{"formula": "B1 BaS", "case": "+0.5% biaxial strain in the (001) plane", "xc": "DFT-r2SCAN", "harmonic mean of the directional hole effective masses [m0]": 0.630, "strain energy [meV per atom]": 0.466, "mean in-plane stress (negative in compression) [GPa]": 0.544}
{"formula": "CsHf2Se6", "sg": "Immm", "xc": "DFT-r2SCAN", "ρ_calc [g cm⁻³]": 6.72, "decomposition energy ΔEd (compound minus competing phases) [meV per atom]": 46, "cohesive energy Ec [eV per atom]": 4.48, "density of states at the Fermi level [per eV per atom]": 0.07}
{"formula": "TiSi₂", "sg": "No. 225", "xc": "DFT-PBEsol", "cell volume per atom [Å³ per atom]": 17.0, "lab value": "TiSi2 (Fddd): volume = 14.14 Å³/atom (diffraction)"}
{"formula": "MnBi₂Te₄", "sg": "No. 166", "case": "two-dimensional crystal, 2 layers", "xc": "CHGNet 0.3.0+D3(BJ) (machine-learned potential)", "cleavage energy [J/m²]": 0.34}
{"formula": "BaMo₂As₂", "sg": "No. 187", "xc": "r²SCAN+rVV10, from the Fermi surface", "mean intraband plasma frequency [eV]": 1.54}
{"formula": "L12 ScPt₃", "sg": "No. 221", "xc": "DFT-r2SCAN", "electronic DOS in a window of about ±0.2 eV centered on the Fermi energy [states/eV per atom]": 0.661, "mean carrier speed at the Fermi energy [10⁵ m/s]": 4.086, "Drude plasma energy ħω_p averaged over directions [eV]": 4.935, "orientationally averaged ρλ figure of merit [10⁻¹⁶ Ω m²]": 10.26}
{"formula": "Li2O", "sg": "Fm-3m", "xc": "DFT-r2SCAN", "formation energy from the elements [eV per atom]": -1.98, "lab value": "formation enthalpy = -2.06 eV/atom (298 K)"}
{"formula": "KU₂O₆", "sg": "No. 225", "xc": "r²SCAN+U", "theoretical bandgap [eV]": 1.52}
{"formula": "Zr₂CSe MAX phase", "sg": "No. 194", "xc": "DFT-r2SCAN", "cell volume per atom [Å³ per atom]": 16.5}
{"formula": "TiN2", "sg": "I4/mcm", "xc": "DFT-r2SCAN", "ρ_calc [g cm⁻³]": 5.10, "cohesive energy Ec [eV per atom]": 5.66, "density of states at the Fermi level [per eV per atom]": 0.13}
{"formula": "CrB-type CaSi", "sg": "No. 63", "case": "-0.8% biaxial strain in the (001) plane", "xc": "PET-OMAD-S (machine-learned potential)", "lowest zone-center optical phonon frequency (negative if imaginary) [cm-1]": 164.1}
{"formula": "Pa₂N₂Te", "sg": "No. 164", "case": "(112̄2) surface", "xc": "r²SCAN+rVV10", "surface energy [J/m²]": 1.34}
{"formula": "TiMo3Al2C2", "sg": "P3m1", "xc": "DFT-PBEsol", "electronic DOS in a window of about ±0.2 eV centered on the Fermi energy [states/eV per atom]": 0.374, "Voigt–Reuss–Hill shear modulus [GPa]": 127.9, "Young's modulus (Voigt–Reuss–Hill average) [GPa]": 313.8, "C11 [GPa]": 347.8, "C12 [GPa]": 88.72, "C13 [GPa]": 130.9}
{"formula": "Ca3ThS4", "sg": "P63/mmc", "xc": "r²SCAN+rVV10", "ρ_calc [g cm⁻³]": 4.35, "cohesive energy Ec [eV per atom]": 5.51, "density of states at the Fermi level [per eV per atom]": 0.034}
{"formula": "cubic BaF₂", "sg": "No. 225", "case": "+1.5% uniaxial strain along [110]", "xc": "DFT (LDA)", "average electron effective mass [m0]": 0.48}
{"formula": "Ba₂Pt₉B₆", "sg": "No. 191", "xc": "r²SCAN, for the best-conducting or the mean polarisation", "remark": "above a zero of ε1 at 0.69 eV that is too damped to count", "Epl of the lowest plasmon mode (best-conducting or average polarization) [eV]": 12.81}